r2SCAN+rVV10 gives Bi2Te2Se on PtO2 an adhesion energy of 15.85 meV Å⁻² and an interlayer distance of 3.071 Å.

r2SCAN+rVV10 gives trigonal Cl6HgPbSr (P-31c, no. 163) a 6s-projected electron count per Pb site in the occupied bands of 2.0, a mean energy of the filled lead 6s states measured from the valence band edge of -6.00 eV, a 6p-projected electron count per Pb site in the occupied bands of 1.2, a 5d-projected electron count per Hg site in the occupied bands of 10, a mean energy of the filled mercury 5d states measured from the valence band edge of -5.44 eV and a 3p-projected electron count per Cl site in the occupied bands of 5.6.

r2SCAN with spin–orbit coupling predicts that holes in malayaite (CaO5SiSn) has a thermopower S with 1e+18 carriers/cm³ at 600 K of 768 μV/K, a thermopower S with 1e+19 carriers/cm³ at 600 K of 569 μV/K, a thermopower S with 1e+20 carriers/cm³ at 600 K of 371 μV/K and a thermopower S with 1e+21 carriers/cm³ at 600 K of 171 μV/K.

DFT-r2SCAN predicts that CuAuF6 (P21/c) has an average second-order on-site IFC of Cu atoms of 308 N/m, an average second-order on-site IFC of Au atoms of 473 N/m and an average second-order on-site IFC of F atoms of 106 N/m.

DFT-r2SCAN predicts that rhombohedral Ag3S8SbY3 (R-3m, no. 166) has an absorption cross section per unit volume of a small sphere in water from 400 to 700 nm of 2.7 μm²/μm³ and an absorption cross section per unit volume of a small sphere in water from 700 to 1350 nm of 1.1 μm²/μm³.

DFT-r2SCAN gives hexagonal In3La3Pd2Rh (P-62m, no. 189) an average volume per atom of 23.9 Å³ per atom.

DFT-r2SCAN gives cubic GaIrRuV (F-43m, no. 216) a λ at the reflectance dip of 460 nm and a reflectivity at the dip of 53 %.

HSE06 with spin–orbit coupling gives hexagonal Ga4MgYb (P-6m2, no. 187) an intrinsic a-axis conductivity per unit relaxation time (σ_a/τ) at T = 300 K of 360 ×10¹⁸ per Ω m s, an intrinsic a-axis conductivity per unit relaxation time (σ_a/τ) at T = 600 K of 360 ×10¹⁸ per Ω m s, an intrinsic a-axis conductivity per unit relaxation time (σ_a/τ) at T = 900 K of 360 ×10¹⁸ per Ω m s, a conductivity-to-relaxation-time ratio (undoped, c direction, 300 K) of 160 ×10¹⁸ per Ω m s, a conductivity-to-relaxation-time ratio (undoped, c direction, 600 K) of 160 ×10¹⁸ per Ω m s and a conductivity-to-relaxation-time ratio (undoped, c direction, 900 K) of 160 ×10¹⁸ per Ω m s.

DFT-r2SCAN gives Nb6Cr (C2/m) (-0.5% uniaxial strain along [100]) a lowest ω_opt(Γ) (< 0 if imaginary) of 93.59 cm⁻¹.

DFT-r2SCAN gives MgPd5Sb (P4/mmm) a rigidity modulus of 51 GPa and an E of 138 GPa.

DFT-r2SCAN predicts that Mg2SiO4 (P-3m1) has a rigidity modulus of 74.3 GPa, an E of 186 GPa, a Poisson's ratio σ of 0.25, a volumetric mass density of 3.20 g/cm3, a B of 122 GPa and a universal anisotropic index of 0.80. In the lab, Mg2SiO4 (Pnma) shows a Poisson's ratio of 0.242 (296 K, quoted from Chung) and a bulk modulus of 127.3 GPa (298 K, isothermal). In the lab, Mg2SiO4 (gamma) shows a shear modulus of 119 GPa. In the lab, Mg2SiO4 (olivine, Pnma) shows a density of 3.21 g/cm³. In the lab, Mg2SiO4 (orthorhombic, Pnma) shows a Young's modulus of 201 GPa (polycrystal, 293 K).

r2SCAN+U gives CsVMo2O8 (P-3m1) a net spin moment of 0.00 μ_B/atom.

MS2 predicts that trigonal Al5CuIrTa (P3m1, no. 156) has an electronic density of states near the Fermi level (within about 0.2 eV) of 0.426 states/eV per atom.

r2SCAN+U+rVV10 predicts that monoclinic CoO8S2 (C2/m, no. 12) (temp. 300 K) has a percentage ratio of third-order to harmonic forces under classical thermal sampling of 14.

DFT-r2SCAN predicts that scottyite (BaCu2O7Si2) (temp. 600 K) has a median heat-carrier MFP of 11 nm, a median speed of heat-carrying phonons of 2.6 km s⁻¹ and a median lifetime of the phonons responsible for heat conduction of 3.5 ps.

r2SCAN+rVV10 gives monoclinic CuMnP2S6 (C2, no. 5) a maximum integrated spin magnetization within an atomic sphere of 4.17 μ_B.